Simulation summary

r²SCAN+U+rVV10 gives Rb5CrCl8 in Cmmm an average volume per atom of 37.2 A^3/atom.
r²SCAN+D3(BJ)-ATM gives VIn3O4Cl4 in Fmm2 an average volume per atom of 18.8 A^3/atom.
LAK predicts that Pt4Pb in I4/m has an average volume per atom of 17.9 A^3/atom.
BEEF-vdW predicts that Mg4PdZn2 in R-3m has an average volume per atom of 19.4 A^3/atom.
HSE06 predicts that Cs2AuH in R-3m has an average volume per atom of 41.7 A^3/atom.
optPBE-vdW gives HfSn3S6Te2 in P3m1 an average volume per atom of 26.2 A^3/atom.
SevenNet-0 (machine-learned potential) predicts that Ti2CO in P4/mmm has an average volume per atom of 10.1 A^3/atom.
r2SCAN predicts that La6Al2Ge in P-62m has an average volume per atom of 31.8 A^3/atom.
SevenNet-0 (machine-learned potential) predicts that In3S4 in Fd-3m (biaxially strained by -1% in the (001) plane) has an average volume per atom of 25.2 A^3/atom. In the lab, unstrained In3S4 (Fd-3m) shows a volume of 22.02 Å³/atom (diffraction).
r²SCAN+rVV10 gives Bi3SbS6 in Cmc21 an average volume per atom of 26.2 A^3/atom.
r2SCAN predicts that AgSn2 in I4/mcm has an average volume per atom of 23.7 A^3/atom.
HSE06 predicts that MgCd3TeSe3 in P1 has an average volume per atom of 29.9 A^3/atom.
WC gives SnSi5 in I-4m2 ([001] axis strained uniaxially by +3%) an average volume per atom of 22.7 A^3/atom.
r2SCAN predicts that KInW2O8 in P-3m1 has an average volume per atom of 17.8 A^3/atom. Experiment gives KInW2O8 (P-3c1) a volume of 17.56 Å³/atom (diffraction).
PET-MAD-S 1.6+D3(BJ) (machine-learned potential) gives rhombohedral Se in R-3 (at a pressure of 2 GPa) an average volume per atom of 24.6 A^3/atom. As measured, Se (R-3) at ambient pressure has a volume of 27.51 Å³/atom (diffraction).
SevenNet-l3i5 (machine-learned potential) gives Y2AsSb in R-3m an average volume per atom of 27.5 A^3/atom.